We ran r2SCAN on a ScNiGa2/4H-SiC(0001) stack and found that its specific interfacial energy is 1.71 J m-2.

When rhombohedral S (space group No. 148) (at a pressure of 1 GPa) is calculated with LDA (remark: without LO-TO splitting), the highest Γ-point phonon frequency is 438 1/cm. In the lab, S (R-3) at ambient pressure shows a highest zone-centre phonon of 471 cm⁻¹ (183 K, Raman).

We ran r2SCAN+rVV10 on In2Te2Se (space group No. 109) and found that its electron effective mass in the ab plane is 0.30 m₀ and its electron effective mass along c is 0.36 m₀.

When C14H14ClNO4 (space group No. 2) is calculated with r2SCAN+rVV10, the NN C–H separation is 1.08 Å, the NN C–O separation is 1.21 Å, the NN C–N separation is 1.30 Å, the shortest C–C bond length is 1.38 Å and the NN C–Cl separation is 1.75 Å.

When RuFeSrGe2 (space group No. 119) is calculated with r2SCAN, the Ge 4p PDOS per atom integrated over occupied states is 3.2 and the germanium 4p band centre (filled states only, Fermi level at zero) is -3.15 eV.

We ran PBEsol on Al2GaP3 (space group No. 44) and found that its lowest zone-center optical phonon frequency (negative if imaginary) is 111.7 1/cm, its average κL at room temperature is 38.86 W/(m·K) and its isotopically pure lattice thermal conductivity κ_pure at room temperature, averaged over x, y and z is 39.71 W/(m·K).

When a Pm dopant on a Sc site in TiScSbO6 (space group No. 163) (at the allowed chemical potentials that minimize its formation energy) is calculated with r2SCAN with HSE06 band edges, the midgap formation energy is 0.25 eV.

We ran r2SCAN+U on Gd2VO5 (space group P21/m) and found that its average volume per atom is 13.7 Å3/atom.

We ran r2SCAN on AgBaLiGeS4 (space group No. 82) and found that its E(VB) − E(VB−1) is 1.05 eV.

When a (110)-oriented GaRhRuZr surface (space group No. 216) (slab thickness = 11.0 Å) is calculated with HSE06 (remark: doubtful: it includes the strain energy of another functional's geometry), the specific surface energy is 2.32 J m-2.

We ran r2SCAN+rVV10 on In4PbS7 (space group No. 31) and found that its NN In–S separation is 2.40 Å and its NN Pb–S separation is 2.77 Å.

We ran r2SCAN on Mn2B3 (space group No. 63) and found that its 3d-projected local density of states at the Fermi level per eV per manganese atom is 0.80 and its 2p-projected local density of states at the Fermi level per eV per boron atom is 0.15.

We ran BEEF-vdW on a (11-20)-oriented VGe2 surface (space group No. 180) (slab thickness = 4.0 Å) and found that its density of states N(E) averaged over approximately EF ± 0.2 eV is 0.725 states/eV per atom.

We ran r2SCAN on GaPt4Sc2Si (space group No. 38) and found that its ρ × λ (worst axis) is 38.8 ×10⁻¹⁶ Ω m².

We ran LDA on ZrInTe (space group No. 129) and found that its density of states N(E) averaged over approximately EF ± 0.2 eV is 0.586 states/eV per atom.

When Ag2Pd5Te (space group No. 107) (uniaxial [001] strain of -1.2%) is calculated with PBEsol, the average volume per atom is 16.0 Å3/atom.

When InFe2Nb (space group No. 225) (ε_biax = -1% in the (110) plane) is calculated with OFR2, the average volume per atom is 13.7 Å3/atom.

When phenacite-type Ge3N4 is calculated with r2SCAN, the aa component of the lattice thermal conductivity tensor at room temperature (BTE with r2SCAN force constants) is 38.95 W/(m·K), the lattice thermal conductivity along the b axis at room temperature (BTE, r2SCAN) is 38.95 W/(m·K), the κph ∥ c (300 K, BTE, r2SCAN) is 104.79 W/(m·K), the phonon mean free path at which the normalized cumulative κL reaches 0.5 (BTE with r2SCAN, T = 300 K) is 88.4 nm, the average lattice thermal conductivity κL at room temperature without isotope scattering (Boltzmann transport equation, r2SCAN) is 70.61 W/(m·K) and the τ_4ph⁻¹/τ_tot⁻¹ for heat-carrying modes (r2SCAN-BTE, T = 300 K) is 5.9 %.

When C13H12N2O2 (space group No. 2) (ε_biax = +1.6% in the (001) plane) is calculated with RS-DDH, the computed E_gap is 5.38 eV.

We ran revPBE+D3 on AuLaSb2 (space group No. 129) and found that its formation enthalpy is -0.81 eV/atom.

We ran r2SCAN on AlMg2Sc (space group No. 47) and found that its incompressibility is 59 GPa.

We ran HSE06 on GaSeBr7 (space group No. 7) and found that its computed E_gap is 3.12 eV.

We ran r2SCAN+rVV10 on a (10-11)-oriented Sn3Au2S4 surface (space group No. 166) (remark: perhaps lowered by a distortion) and found that its specific surface energy is 0.26 J m-2.

We ran r2SCAN+U+rVV10 on CrYCl6 (space group No. 5) and found that its magnetization is 0.17 T.

We ran r2SCAN on Al2Co3Se6 (space group No. 146) and found that its formation enthalpy is -0.59 eV/atom.

We ran r2SCAN on the 237Np Mössbauer parameters of ZrNpCe2N6 (space group No. 14) and found that its isomer shift at Np nuclei (NpAl2 standard) is -57 mm/s.

We ran r2SCAN+SOC on p-type carriers in cubic Na3Sb (remark: The undoped crystal's own electrons and holes change the coefficient by 10 μV/K or more up to 10¹⁸ per cm³ at 900 K, and the second set's often at heavier doping and lower temperature too. Those values hang on the gap, and on giving electrons and holes the same relaxation time. r2SCAN usually makes a gap too narrow. HSE06 gives these bands a gap of 0.96 eV) and found that its maximum power factor divided by relaxation time at room temperature is 10 ×10¹⁰ W/(m K² s), its maximum power factor divided by relaxation time at 600 K is 34 ×10¹⁰ W/(m K² s) and its maximum power factor divided by relaxation time at 900 K is 60 ×10¹⁰ W/(m K² s).

When C16H12Cl2OS (space group No. 4) is calculated with r2SCAN+rVV10, the energy above the convex hull is 204 meV per atom, the cohesive energy per atom is 5.06 eV/atom and the volumetric mass density is 1.58 g/cm^3.

When Gd on Ca's site in Ca3(PO4)2 (space group R-3m) (site 3a at 0 0 0) is calculated with r2SCAN with HSE06 band edges (remark: further charges may be stable), the unpaired electron count excluding 4f shells at charge +1 is 0.00 and the unpaired electron count excluding 4f shells at charge 0 is 1.

We ran r2SCAN+rVV10 on OsPdS3 (space group No. 29) and found that its total magnetic moment per atom is 0.00 Bohr magnetons per atom.

We ran r2SCAN+U+rVV10 shifted to the HSE06 gap on FeCrO2Cl2 (space group Pmm2) and found that its refractive index along the a axis at 589 nm is 2.23, its n (E ∥ b, λ = 589 nm) is 2.14 and its index of refraction along c at a wavelength of 589 nm is 2.12.

When Cs2PBr5 (space group I4mm) is calculated with r2SCAN+rVV10, the E(VB) − E(VB−1) is 0.90 eV.